With harmonic phonons (r2SCAN, with PBEsol+U's Born charges), we obtain for tetragonal Ca26CrS27 (I4/mmm) a lowest optical phonon at Γ (negative if imaginary) by r2SCAN of 81 cm⁻¹, a highest phonon at Γ without the LO shift by r2SCAN of 326 cm⁻¹, a most imaginary phonon (negative, or 0 if there is none) by r2SCAN of 0 cm⁻¹, a top of the phonon spectrum by r2SCAN of 342 cm⁻¹, a mean phonon frequency by r2SCAN of 200 cm⁻¹ and a ratio of the lowest phonon gap's upper edge to its lower (1 if there is no gap) by r2SCAN of 1.

With DFT (r2SCAN), we obtain for TaNbMoC2 (R3m) (remark: without LO-TO splitting) a highest zone-center phonon of 625 cm⁻¹.

With DFT (r2SCAN), we obtain for Cs3Au4Tl (Pmmn) a volume of 37.6 Å³ per atom.

With DFT (r2SCAN), we obtain for rhombohedral CaCN2 (calcium carbodiimide) (R-3m) a volume of 14.5 Å³ per atom. In experiments on it, the volume is 14.54 Å³/atom (diffraction).

Calculations on LiFeP (P4/nmm) with DFT (r2SCAN) yield a largest atomic moment of 2.37 μB, a magnetisation of 0.00 T, a size of the spin polarisation at Fermi level of 0.0 % and a lead of parallel spins over the best other order of -168 meV per magnetic atom.

Calculations on tetragonal YGaN2 (P-4m2) (-1% biaxial strain in the (001) plane) with DFT (PBEsol) yield an elastic constant C13 of 121.7 GPa, an elastic constant C33 of 189.8 GPa, an elastic constant C44 of 20.67 GPa, an energy relative to the unstrained cell of 1.351 meV/atom, a mean in-plane stress, positive in tension of -1.387 GPa and a Poisson's ratio (Hill average) of 0.401.

Calculations on rhombohedral HfVF6 (R-3) with DFT (r2SCAN) yield a density of 4.40 g/cm³, an energy above competing phases of 0 meV/atom and a cohesive energy of 5.73 eV/atom.

Calculations on rhombohedral MgZnSe2 (R3m) with DFT (PBEsol) yield a computed smallest direct gap of 1.563 eV.

Calculations on triclinic (SCl3)(SO3Cl) (P-1) with r2SCAN+D4 yield a volume of 20.8 Å³ per atom.

Calculations on tetragonal KNaTl2Te4 (I422) with DFT (r2SCAN) yield a volume of 34.1 Å³ per atom.

With DFT (PBE), we obtain for Zn4TeS3 (P-43m) (remark: doubtful) a static dielectric constant of 10.5.

With DFT (PBEsol), we obtain for B2 AuZn (at 20 GPa) a lattice constant a of 3.020 Å, a density of 15.81 g/cm³, a mean distance to the nearest neighbour of 2.616 Å, a shortest distance from Au to its first shell of neighbours of 2.616 Å, a longest distance from Au to its first shell of neighbours of 2.616 Å and a change in volume of -10.01 %. Experimentally, AuZn (Pm-3m) at ambient pressure has a = 3.151 Å (single crystal, 286 K, X-ray diffraction).

With DFT (r2SCAN), we obtain for CuI (P4/nmm) a hole mass in the heaviest direction of 1.16 mₑ, a holes' distance to the next band at their edge of 0.00 eV, an electrons' least distance to the next band, among the states near their edge of 1.40 eV, a holes' least distance to the next band, among the states near their edge of 0.00 eV and a mean electron mass within the layers in r2SCAN of 0.24 mₑ. As measured, CuI (γ, F-43m) has a hole mass of 1.4 m_e.

Calculations on NbTiN2 (R3m) with DFT-LDA yield a density of states within about 0.2 eV of the Fermi level of 0.537 states/eV per atom and a mean Fermi velocity of 4.226 10⁵ m/s.

With DFT (r2SCAN), we obtain for trigonal CdZnNCl (P3m1) a volume of 19.9 Å³ per atom.

Calculations on triclinic NbReO6 (P1) with r2SCAN+U yield a formation energy of -2.29 eV per atom.

Calculations on HfTi2N3 (P-3m1) with DFT (r2SCAN) yield a formation energy of -1.90 eV per atom.

With PBEsol+DMFT at 600 K, paramagnetic, we obtain for rhombohedral La2ZnCoO6 (R-3) (double counting: following, kelvin: 600) a paramagnet's largest lasting local moment along one axis by DMFT of 1.0 μB and a largest instantaneous local moment along one axis by DMFT of 1.58 μB.

Calculations on tetragonal Ta4SiO12 (I-4) with PET-OMAD yield a rise of pressure for each kelvin at fixed volume and 300 K by a learned potential of 0.57 MPa/K.

With DFT (r2SCAN), we obtain for orthorhombic CoGeTe (Pbca) a magnetic moment of 0.00 μB per atom.

With DFT (r2SCAN), we obtain for Na2Fe3O4N (P21) a magnetic moment of 0.00 μB per atom.

Calculations on MoSiC2 (P-4m2) with DFT (PBE) yield a density of states within about 0.2 eV of the Fermi level of 0.694 states/eV per atom and a mean Fermi velocity of 3.790 10⁵ m/s.

With r2SCAN+rVV10, we obtain for orthorhombic CoAuSe2Br4 (Fdd2) a density of 5.92 g/cm³, an energy above competing phases of 63 meV/atom and a cohesive energy of 2.78 eV/atom.

With hybrid DFT (HSE06), we obtain for rhombohedral Li8PbO6 (octalithium plumbate) (R-3) a computed least direct gap of 4.21 eV.